Computed values

crystal	functional	mean atomic volume [Å3/atom]	experiment
trigonal weberite Na2MnGaF7	r²SCAN+U	12.9	volume 13.00 Å³/atom (diffraction)